DFT results

Crystal; Symmetry; System; Functional; Result; measured
ordered Si0.5Ge0.5Cl2; Pmn2_1, #31; biaxially strained by +1% in the (100) plane; rVV10; calculated smallest direct gap 1.812 eV; -
Al2 As3 Ga1; P3m1, #156; -; WC; calculated smallest direct gap 1.072 eV; -
Zn5S2Se3; I-4m2; -; DFT-HSE06; calculated smallest direct gap 2.721 eV; ZnS0.4Se0.6 (alloy, F-43m): band gap = 2.83 eV (film, optical transmittance)
Cs2 F5 K1 O1 Sn1; I4mm, #107; uniaxial [110] strain of -0.8%; DFT-r2SCAN; calculated smallest direct gap 3.647 eV; -
ZrPt2Se6; P-31m; -; HSE06+D3(BJ); calculated smallest direct gap 1.418 eV; -
rutile magnesium difluoride; P4_2/mnm, #136; biaxially strained by +2% in the (110) plane; DFT-HSE06; calculated smallest direct gap 9.217 eV; unstrained MgF2 (P42/mnm): optical gap = 11.8 eV (single crystal, approximate one-photon absorption edge)
CO2; R-3m; -; HSE06+D3; "calculated smallest direct gap 9.074 eV; hole mass (harmonic mean over directions) 3.158 m_e; shear modulus (Hill average) 3.48 GPa; Young's modulus (Hill average) 8.64 GPa; elastic constant C11 12.22 GPa; elastic constant C12 5.67 GPa"; CO2 (solid, Pa-3): Young's modulus = 13.12 GPa (80 K)
MgSnF6; Fm-3m; -; DFT-PBEsol; calculated smallest direct gap 4.919 eV; -
Mo1 Se1 Te1; P-3m1, #164; -; HSE06+D3(BJ); calculated smallest direct gap 0.828 eV; -
Cs1 Na1 O4 Os1; I-4, #82; +2% strain along [001], no Poisson relaxation; DFT-r2SCAN; calculated smallest direct gap 1.429 eV; -
Hf3TiS8; C2/m; -; DD-RSH-CAM; calculated smallest direct gap 0.912 eV; -
Ge1 O5 Pb1 Ti1; C2/c, #15; -; DFT-HSE06; "calculated smallest direct gap 3.114 eV; median energy of the optical transitions 7.654 eV"; -